First-principles data

formula; symmetry; system; method; remark; result; measured
SrPd5; P6/mmm; -; DFT-r2SCAN; -; intrinsic resistivity at 300 K 20.6 μΩ-cm; -
A15 SiTa₃; Pm3̄n; -; DFT-r2SCAN; -; atomic volume 16.6 A^3/atom; -
cubic diamond (carbon); -; +0.8% biaxial strain in the (001) plane; DFT-r2SCAN; -; atomic volume 5.7 A^3/atom; unstrained C (Fd-3m): volume 5.67 Å³/atom (303 K, diffraction)
NbMoCN; P3m1; neutral Nb-on-Mo antisite, 36-atom cell; optB86b-vdW; -; DOS within ~0.4 eV of EF 0.343 states/eV per atom; -
AlB2-type ZrB2; P6/mmm; at 10 GPa; DFT-r2SCAN; -; DOS within ~0.2 eV of EF 0.097 states/eV per atom; -
MoO₆Sr₂Zn; I4/m; -; DFT-r2SCAN; without LO-TO splitting; highest-frequency Γ mode without LO–TO splitting 812 cm^-1; -
BeAs2O6; C2; -; DFT-r2SCAN; -; "ε∞ 3.00; min. optical phonon freq. 119 cm^-1; maximum zone-center phonon frequency with LO-TO splitting 1053 cm^-1; Pekar factor 1/ε∞ − 1/ε_0 0.173"; -
beta-silver iodide; P6₃mc; -; DFT-PBEsol; -; lowest q = 0 optical phonon frequency ν_opt (minus sign if imaginary) 19.27 cm^-1; -